Computed values

Ti3Nb3Ir2 (R32)
functional: MACE-MPA-0 (machine-learned potential)
elastic constant C44: 42.41 GPa
Poisson's ratio (Hill average): 0.392
longitudinal speed of sound in a polycrystal: 4.854 km/s
transverse speed of sound in a polycrystal: 2.045 km/s
elastic Debye temperature: 271.1 K

ScRhCu2 (P4/mmm)
functional: PET-MAD-S 1.6 (machine-learned potential)
elastic constant C44: 87.81 GPa
Poisson's ratio (Hill average): 0.291
longitudinal speed of sound in a polycrystal: 5.372 km/s
transverse speed of sound in a polycrystal: 2.918 km/s
elastic Debye temperature: 402.1 K

Ru5Ge2Si3 (P4/mmm)
functional: PET-OMAD-S (machine-learned potential)
elastic constant C44: 82.21 GPa
Poisson's ratio (Hill average): 0.314
longitudinal speed of sound in a polycrystal: 6.233 km/s
transverse speed of sound in a polycrystal: 3.246 km/s
elastic Debye temperature: 462.6 K

AgHg2TlTe4 (I-42m)
functional: PET-OMat-S+D3(BJ) (machine-learned potential)
elastic constant C44: 18.39 GPa
Poisson's ratio (Hill average): 0.353
longitudinal speed of sound in a polycrystal: 2.753 km/s
transverse speed of sound in a polycrystal: 1.313 km/s
elastic Debye temperature: 134.4 K

Na2SrMgBi2 (P-4m2)
functional: PBEsol
elastic constant C44: 4.79 GPa
Poisson's ratio (Hill average): 0.317
longitudinal speed of sound in a polycrystal: 2.576 km/s
transverse speed of sound in a polycrystal: 1.334 km/s
elastic Debye temperature: 137.5 K

RbLiZrF6 (P312)
functional: PET-MAD-S 1.6 (machine-learned potential)
elastic constant C44: 14.64 GPa
Poisson's ratio (Hill average): 0.300
longitudinal speed of sound in a polycrystal: 3.772 km/s
transverse speed of sound in a polycrystal: 2.015 km/s
elastic Debye temperature: 260.1 K

Li4RhO4 (I4/m)
functional: r²SCAN
elastic constant C44: 29.62 GPa
largest spin moment on one atom: 1.593 μB
Poisson's ratio (Hill average): 0.318
longitudinal speed of sound in a polycrystal: 5.567 km/s
transverse speed of sound in a polycrystal: 2.874 km/s
elastic Debye temperature: 439.5 K

SrInAlSe4 (P4/nbm)
functional: PET-MAD-S 1.6 (machine-learned potential)
elastic constant C44: 15.43 GPa
highest zone-centre vibration of the computed cell: 387.2 cm⁻¹
Poisson's ratio (Hill average): 0.264
longitudinal speed of sound in a polycrystal: 3.525 km/s
transverse speed of sound in a polycrystal: 1.997 km/s
elastic Debye temperature: 215.4 K

titanium cobalt antimonide (P4/nmm)
functional: HSE06
elastic constant C44: 52.37 GPa
Poisson's ratio (Hill average): 0.302
longitudinal speed of sound in a polycrystal: 5.603 km/s
transverse speed of sound in a polycrystal: 2.985 km/s
elastic Debye temperature: 395.5 K
experiment: TiCoSb (F-43m): longitudinal speed of sound = 5.699 km/s; TiCoSb (half-Heusler, F-43m): transverse speed of sound = 3.23 km/s (ceramic), Debye temperature = 417 K (from elastic constants, sound velocity measurement)

RbK2OCl (P4/mbm)
functional: SevenNet-l3i5 (machine-learned potential)
elastic constant C44: 8.96 GPa
Poisson's ratio (Hill average): 0.234
longitudinal speed of sound in a polycrystal: 3.606 km/s
transverse speed of sound in a polycrystal: 2.124 km/s
elastic Debye temperature: 226.7 K

Na (Im-3m)
functional: rev-vdW-DF2
remark: from a calculation that gave no moduli
elastic constant C44: 5.9 GPa
elastic constant C66: 5.9 GPa
experiment: C44 = 4.2 GPa (bcc)

CoCuSn4 (R-3m)
functional: SevenNet-l3i5 (machine-learned potential)
elastic constant C44: 22.02 GPa
Poisson's ratio (Hill average): 0.387
longitudinal speed of sound in a polycrystal: 3.461 km/s
transverse speed of sound in a polycrystal: 1.484 km/s
elastic Debye temperature: 179.6 K